Fe2O3 (corundum, R-3c, hexagonal axes, 30 atoms per cell) | measured | unit-cell volume 301.2 Å³
BiPO4 (P3121, 18 atoms per cell, diffraction) | measured | unit-cell volume 271.5 Å³
Bi2La2Ti3O12 (Aurivillius, I4/mmm, Z = 2) | measured | unit-cell volume 484.7 Å³
C14H24FeKN8 (I4/m, Z = 2, 298 K, diffraction) | measured | unit-cell volume 950.1 Å³
NbCoSb (half-Heusler, F-43m, 12 atoms per cell, polycrystal, hot pressed at 1100 C, trace Nb3Sb, X-ray diffraction) | measured | unit-cell volume 205 Å³
Ga2PbO4 (Ama2, Z = 4, diffraction) | measured | unit-cell volume 421.8 Å³
MoO3 (orthorhombic alpha, Pnma, Z = 4, Pbnm setting, X-ray diffraction) | measured | unit-cell volume 204.1 Å³
Hf11Ga10 (I4/mmm, 84 atoms per cell, polycrystal, powder X-ray diffraction) | measured | unit-cell volume 1558 Å³
Th3Si2 (P4/mbm, 10 atoms per cell, diffraction) | measured | unit-cell volume 255 Å³
SmAl2Br8 (Pbca, Z = 8, 100 K, diffraction) | measured | unit-cell volume 3002 Å³
Tl2SnGe3O9 (P-3c1, Z = 6, diffraction) | measured | unit-cell volume 1339 Å³
PuOCl (PbFCl type, P4/nmm, Z = 2) | measured | unit-cell volume 108.5 Å³
MgSiO3 (akimotoite, R-3, hexagonal axes, 30 atoms per cell, 298 K) | measured | unit-cell volume 264.4 Å³
GdPt2Sn (P63/mmc, Z = 2, X-ray diffraction) | measured | unit-cell volume 161.2 Å³
LaSCl (Pbcm, 72 atoms per cell, diffraction) | measured | unit-cell volume 2017 Å³
K2Ag4S3 (C2/m, 36 atoms per cell, diffraction) | measured | unit-cell volume 821.5 Å³
LaAlO3 (R-3c, hexagonal axes, Z = 6, neutron powder diffraction) | measured | unit-cell volume 326.8 Å³
ScTlSe2 (R-3m, hexagonal axes, Z = 3, powder) | measured | unit-cell volume 311.3 Å³
EuPd2Sb2 (P4/nmm, Z = 2, 295 K, X-ray diffraction) | measured | unit-cell volume 226.4 Å³
Ca3N2 (cI80, Ia-3, Z = 16) | measured | unit-cell volume 1482 Å³
ThIr2 (Fd-3m, 24 atoms per cell, diffraction) | measured | unit-cell volume 449.6 Å³
NaZrCuSe3 (Pnma, Z = 4, single crystal, single-crystal X-ray diffraction) | measured | unit-cell volume 526.1 Å³
BN (hexagonal, P63/mmc, Z = 2, 298 K) | measured | unit-cell volume 36.05 Å³
WB (tetragonal, I41/amd, 16 atoms per cell) | measured | unit-cell volume 163.7 Å³